- Ni₃Zr₃Sb₄ (I4̄3d): r2SCAN, harmonic entropy of lattice vibrations at 298 K at the r2SCAN level 342 J/(mol K), lowest cell-doubling phonon frequency (r2SCAN, negative if imaginary) 63 cm-1, frequency of the top phonon branch at Γ at the r2SCAN level, ignoring LO-TO splitting 273 cm-1, average phonon frequency ⟨ω⟩ calculated with r2SCAN 158 cm-1, zero-point energy (ZPE) calculated with r2SCAN 29.4 meV atom⁻¹, r2SCAN imaginary soft-mode frequency (most negative value, 0 if none) 0 cm-1
- gadolinium trihydroxide (Gd(OH)₃) (P6₃/m): harmonic phonons (r2SCAN, with PBEsol's Born charges) entropy of lattice vibrations at 298 K at the r2SCAN level 110.6 J/(mol K), lowest cell-doubling phonon frequency (r2SCAN, negative if imaginary) 48 cm-1, frequency of the top phonon branch at Γ at the r2SCAN level, ignoring LO-TO splitting 3796 cm-1, average phonon frequency ⟨ω⟩ calculated with r2SCAN 869 cm-1, zero-point energy (ZPE) calculated with r2SCAN 161.7 meV atom⁻¹, r2SCAN imaginary soft-mode frequency (most negative value, 0 if none) 0 cm-1 [lab value: standard entropy 126.6 J/(mol K) (298.15 K, low-temperature calorimetry); Gd(OH)3 (P63/m): highest zone-centre phonon 3615 cm⁻¹ (nanostructure, FTIR)]
- BaLiAs (P6̄m2): r2SCAN, harmonic entropy of lattice vibrations at 298 K at the r2SCAN level 108.3 J/(mol K), lowest cell-doubling phonon frequency (r2SCAN, negative if imaginary) 61 cm-1, frequency of the top phonon branch at Γ at the r2SCAN level, ignoring LO-TO splitting 351 cm-1, average phonon frequency ⟨ω⟩ calculated with r2SCAN 176 cm-1, zero-point energy (ZPE) calculated with r2SCAN 32.7 meV atom⁻¹, r2SCAN imaginary soft-mode frequency (most negative value, 0 if none) 0 cm-1
- NbCuO₃F (P1̄): harmonic phonons (r2SCAN, with PBEsol's Born charges) entropy of lattice vibrations at 298 K at the r2SCAN level 122.4 J/(mol K), lowest cell-doubling phonon frequency (r2SCAN, negative if imaginary) 35 cm-1, frequency of the top phonon branch at Γ at the r2SCAN level, ignoring LO-TO splitting 940 cm-1, average phonon frequency ⟨ω⟩ calculated with r2SCAN 352 cm-1, zero-point energy (ZPE) calculated with r2SCAN 65.6 meV atom⁻¹, r2SCAN imaginary soft-mode frequency (most negative value, 0 if none) 0 cm-1
- GdAg2In (Fm-3m): r2SCAN, harmonic entropy of lattice vibrations at 298 K at the r2SCAN level 191.6 J/(mol K), lowest cell-doubling phonon frequency (r2SCAN, negative if imaginary) 17 cm-1, frequency of the top phonon branch at Γ at the r2SCAN level, ignoring LO-TO splitting 131 cm-1, average phonon frequency ⟨ω⟩ calculated with r2SCAN 91 cm-1, zero-point energy (ZPE) calculated with r2SCAN 16.9 meV atom⁻¹, frequency of the strongest phonon instability calculated with r2SCAN (imaginary shown as negative, 0 if no mode is unstable) 0 cm-1
- rhombohedral perovskite CuLaO₃: r2SCAN, harmonic entropy of lattice vibrations at 298 K at the r2SCAN level 110.5 J/(mol K), lowest cell-doubling phonon frequency (r2SCAN, negative if imaginary) 66 cm-1, frequency of the top phonon branch at Γ at the r2SCAN level, ignoring LO-TO splitting 599 cm-1, average phonon frequency ⟨ω⟩ calculated with r2SCAN 301 cm-1, zero-point energy (ZPE) calculated with r2SCAN 56.0 meV atom⁻¹, r2SCAN imaginary soft-mode frequency (most negative value, 0 if none) 0 cm-1